DFT results

Ir$_4$PtAl$_5$ (P4/mmm)
functional: PET-MAD-S 1.6 (machine-learned potential)
remark: doubtful: it relaxed to a cell whose proportions differ from the given one's by over 8%
volume: 13.7 Å³/atom

C$_{12}$H$_{12}$N$_2$Te$_2$ (P$\bar{1}$)
functional: PET-OMat-S+D3(BJ) (machine-learned potential)
volume: 10.9 Å³/atom
experiment: volume = 11.63 Å³/atom (93 K, diffraction)

Ba3Lu2O5S (P4/mmm)
functional: r2SCAN
volume: 19.2 Å³/atom

Hf$_7$Pt$_3$ (P6$_3$mc)
functional: r2SCAN
volume: 21.0 Å³/atom

BaRuF6 (P-1)
functional: r2SCAN
volume: 14.2 Å³/atom

Mg$_3$BN$_3$ (P4/mmm)
functional: HSE06
volume: 10.6 Å³/atom
experiment: Mg3BN3 (P63/mmc): volume = 12.46 Å³/atom (diffraction)

Ag$_2$ZnMnO$_4$ (P2/m)
functional: r2SCAN+U
volume: 12.0 Å³/atom

NbNi14Cu (P4/mmm)
functional: r2SCAN
volume: 11.0 Å³/atom